Simulation summary

Q: What does GGA-PBEsol give for Cs₃RbPd₂Te₄ in C2 (at 2 GPa) (remark: doubtful)?
A: The mean electronic dielectric constant ε_∞ is 7.859 and the long-wavelength refractive index n_∞ averaged over polarisation directions is 2.803.

Task: estimate the r2SCAN+D4 result for Cs2K3LiF6 in C2.
Answer: mean electronic dielectric constant ε_∞ 2.074 and long-wavelength refractive index n_∞ averaged over polarisation directions 1.440

Q: What does r²SCAN give for KZn₂BO₃Br₂ in R32?
A: The mean electronic dielectric constant ε_∞ is 2.558, the long-wavelength refractive index n_∞ averaged over polarisation directions is 1.599 and the birefringence Δn (n_e − n_o) is 0.037.

Q: What does EV93 give for MgCdZnTeO6 in R3?
A: The mean electronic dielectric constant ε_∞ is 3.862, the long-wavelength refractive index n_∞ averaged over polarisation directions is 1.965 and the birefringence Δn (n_e − n_o) is -0.059.

Q: What does N12 give for SrCaAuP in F4̄3m (remark: doubtful)?
A: The mean electronic dielectric constant ε_∞ is 27.43 and the long-wavelength refractive index n_∞ averaged over polarisation directions is 5.238.

Q: What does GGA-PBEsol give for ScGe₂SbSeS₄ in Cm (remark: doubtful)?
A: The mean electronic dielectric constant ε_∞ is 19.46 and the long-wavelength refractive index n_∞ averaged over polarisation directions is 4.411.

Q: What does r2SCAN+D3(BJ)-ATM give for ZnGa₂SeSTe₂ in P1?
A: The mean electronic dielectric constant ε_∞ is 7.628 and the long-wavelength refractive index n_∞ averaged over polarisation directions is 2.762.

Task: estimate the SOGGA11 result for Rb₂HgSe₂ in I4/mmm (on the lattice of K2HgSe2).
Answer: mean electronic dielectric constant ε_∞ 3.336 and long-wavelength refractive index n_∞ averaged over polarisation directions 1.826

Task: estimate the r2SCAN+D3(BJ)-ATM result for SrTiO3 in R-3c.
Answer: mean electronic dielectric constant ε_∞ 5.638, long-wavelength refractive index n_∞ averaged over polarisation directions 2.374 and birefringence Δn (n_e − n_o) -0.005
Experiment gives SrTiO3 (Pm-3m) a refractive index of 2.4254 (at 560 nm, 293 K). Experiment gives SrTiO3 (perovskite, Pm-3m) an electronic permittivity of 5.2. Experiment gives SrTiO3 (phase not stated) a size of the birefringence of 0.0024 (single crystal, fully 18O-substituted, approximate low-temperature maximum, under 1.40 kV/cm along [110], rotating analyzer).

Task: estimate the GGA-PBEsol result for Ca₃ZnN₂O in P4/mmm (remark: doubtful).
Answer: mean electronic dielectric constant ε_∞ 5.645 and long-wavelength refractive index n_∞ averaged over polarisation directions 2.376

Task: estimate the GGA-PBEsol result for MgZn₃Se₃Te in Amm2 (+3% biaxial strain in the (001) plane, other dimensions held) (remark: doubtful).
Answer: mean electronic dielectric constant ε_∞ 7.259 and long-wavelength refractive index n_∞ averaged over polarisation directions 2.694

Task: estimate the r2SCAN+D3(BJ)-ATM result for Sr₂AuBiO₆ in C2/m (+0.8% biaxial strain in the (010) plane).
Answer: mean electronic dielectric constant ε_∞ 4.951 and long-wavelength refractive index n_∞ averaged over polarisation directions 2.225

Task: estimate the r2SCAN+D3(BJ)-ATM result for BeZnTe₂ in Pmc2₁.
Answer: mean electronic dielectric constant ε_∞ 7.273 and long-wavelength refractive index n_∞ averaged over polarisation directions 2.697

Q: What does GGA-PBEsol give for LiHSe in Pmc2₁?
A: The mean electronic dielectric constant ε_∞ is 3.659 and the long-wavelength refractive index n_∞ averaged over polarisation directions is 1.913.

Q: What does r²SCAN give for Bi₃SbO₂Te₄ in Cm (remark: doubtful)?
A: The mean electronic dielectric constant ε_∞ is 15.56 and the long-wavelength refractive index n_∞ averaged over polarisation directions is 3.945.

Q: What does AK13 give for AlGaSb2O8 in P2?
A: The mean electronic dielectric constant ε_∞ is 3.767 and the long-wavelength refractive index n_∞ averaged over polarisation directions is 1.941.